Within DFT-HSE06, PdAg intermetallic in Pmmn, No. 59 is found to have an enthalpy of formation of -0.1 eV per atom.
Within SevenNet-l3i5 (machine-learned potential), CoCu$_3$Ni$_4$ intermetallic in P4/mmm, No. 123 is found to have a single-crystal elastic constant C44 of 90.88 GPa, a ν$_H$ of 0.327, a polycrystalline longitudinal elastic wave velocity v$_l$ of 5.346 km s⁻¹, a polycrystalline shear wave velocity of 2.712 km s⁻¹ and a Θ$_D$ (elastic) of 405.2 K.
Within r2SCAN+rVV10, Ba$_8$NiAg$_2$ intermetallic in C2/m, No. 12 is found to have a Ni-site V$_{zz}$ of -2.79 ×10²¹ V/m², an EFG asymmetry (Ni) of 0.36, an absolute value of eQV_zz/h at the nickel nucleus of 10.9 MHz, a highest ν$_{NQR}$(Ni) of 5.58 MHz, an Ag-site V$_{zz}$ of 5.94 ×10²¹ V/m² and an EFG asymmetry (Ag) of 0.02.
Within DFT-PBEsol, the zirconium germanide ZrGe in P6$_3$/mmc, No. 194 is found to have an enthalpy of formation of -0.8 eV per atom.
CrB-type YGe was studied in optB88-vdW, where its D(E) averaged from about 0.4 eV below to about 0.4 eV above E$_F$ equals 0.525 states/eV per atom.
Within DFT-HSE06, the copper magnesium indium telluride CuMgInTe$_3$ in C222$_1$, No. 20 is found to have a V/N of 32 Å^3/atom.
Within DFT-r2SCAN, MoMnIr6 in P4/mmm is found to have a V/N of 14 Å^3/atom.
Al on Sn's site next to F on O's site in rutile SnO2 in P42/mnm was studied in DFT-r2SCAN, where its binding energy (positive if bound) for Al$_\text{Sn}$ (q = -1) + F$_\text{O}$ (q = +1) -> (Al$_\text{Sn}$–F$_\text{O}$) (q = 0) equals 0.79 eV.
Within rev-vdW-DF2, Ge$_3$S$_5$Se in R3, No. 146 is found to have an enthalpy of formation of -0.3 eV per atom.
MgMoN2 in P-6m2 was studied in DFT-HSE06, where its calculated smallest valence-to-conduction band separation at the same k-point equals 2.15 eV and its bandgap calculated with spin–orbit coupling (SOC) equals 0.87 eV.
Within DFT-r2SCAN, Mg4PdIn3 in P4/mmm is found to have a σ$_{abs}$/V for a small spherical nanoparticle in water at λ = 400–700 nm of 9.2 μm²/μm³ and a σ$_{abs}$/V for a small spherical nanoparticle in water at λ = 700–1350 nm of 1.6 μm²/μm³.
Sc3Zr3FeSb2 in P-62m was studied in DFT-r2SCAN, where its unscreened Drude plasma energy equals 2.13 eV, its minimum unscreened plasma energy over polarizations equals 1.59 eV, its position of the lowest plasmon resonance equals 15.87 eV, its solar absorptance α$_s$ (opaque) equals 49 %, its T$_{lum}$ (film thickness 10 nm) equals 32 % and its hyperbolic bandwidth equals 0.00 eV.
antiperovskite Ca$_3$GeN was studied in DFT-r2SCAN, where its per-atom electron population of the occupied Ge(4s) states equals 1.7, its centre of gravity of the occupied Ge 4s states with respect to the Fermi energy equals -7.24 eV, its per-atom electron population of the occupied Ge(4p) states equals 4.0, its centre of gravity of the occupied Ge 4p states with respect to the Fermi energy equals -0.81 eV, its per-atom electron population of the occupied N(2p) states equals 4.9 and its centre of gravity of the occupied N 2p states with respect to the Fermi energy equals -1.39 eV.
LaPd2Ga2 in P4/nmm was studied in DFT-r2SCAN (remark: elastically unstable), where its elastic tensor component C$_{11}$ equals 152 GPa, its elastic tensor component C$_{12}$ equals 66.5 GPa, its elastic tensor component C$_{13}$ equals 100 GPa, its elastic tensor component C$_{33}$ equals 130 GPa, its elastic tensor component C$_{44}$ equals 24.5 GPa and its elastic tensor component C$_{66}$ equals -4.1 GPa.
Within DFT-r2SCAN, the lithium zinc tantalum fluoride LiZn$_2$Ta$_2$F$_{15}$ in R-3c, No. 167 is found to have an electron self-trapping energy of 1.51 eV and an electron polaron level below the CBM of 3.04 eV.
Within r2SCAN+rVV10, the silver niobium vanadium sulfide AgNb$_3$VS$_8$ in R3m, No. 160 is found to have a bulk modulus B$_0$ of 57 GPa.
Within r2SCAN+D3(BJ), the hafnium sulfide HfS$_3$ in P2$_1$/m, No. 11 is found to have a mean bond length at the Hf site for 8-fold coordination of 2.617 Å.
Within PET-OMAD-S+D3(BJ) (machine-learned potential), C$_5$H$_4$N$_2$O$_2$ in P2$_1$/m, No. 11 ([010] axis strained uniaxially by -2%) is found to have a V/N of 9 Å^3/atom. Experiment gives unstrained C5H4N2O2 (P21/m) a volume of 10.17 Å³/atom (293 K, diffraction).
the calcium cerium neptunium nitride Ca$_3$Ce$_2$NpN$_6$ in C2/m, No. 12 was studied in DFT-HSE06, where its calculated band gap equals 1.6 eV.
Within r2SCAN+rVV10, the lanthanum actinium bismuth nitride LaAcBiN in P4/nmm, No. 129 is found to have a ⟨q$_{Bader}$⟩(La) of 1.75 e, a ⟨q$_{Bader}$⟩(Ac) of 1.77 e, a ⟨q$_{Bader}$⟩(Bi) of -1.70 e and a ⟨q$_{Bader}$⟩(N) of -1.82 e.
Nb2Co3Si in P63/mmc was studied in PBEsol+DMFT at 600 K with a fixed double counting, where its minimum of the magnetic-ion character at the VBM and at the CBM (DMFT, 0 if gapless or if the gap is set by a wide band) equals 0.00 %.
Within DFT-r2SCAN, ZrPd$_6$Au$_5$ intermetallic in Cmmm, No. 65 (remark: metallic, and in good metals electrons carry most of the heat) is found to have a B/G of 3.48, a longitudinal wave speed c$_L$ of 4.02 km s⁻¹, a transverse elastic wave velocity v$_t$ of 1.83 km s⁻¹, an average sound velocity of 2.06 km s⁻¹, a Debye temperature T$_D$ of 242 K and a minimum phonon thermal conductivity of 0.66 W/m·K.
Mg$_3$Zr$_2$ intermetallic in R-3m, No. 166 was studied in DFT-r2SCAN (remark: metallic, and in good metals electrons carry most of the heat), where its B/G equals 3.05, its longitudinal wave speed c$_L$ equals 4.66 km s⁻¹, its transverse elastic wave velocity v$_t$ equals 2.22 km s⁻¹, its average sound velocity equals 2.50 km s⁻¹, its Debye temperature T$_D$ equals 261 K and its minimum phonon thermal conductivity equals 0.62 W/m·K.
Co3SnGe2 in Pnma was studied in DFT-r2SCAN, where its bulk modulus B$_0$ equals 128 GPa.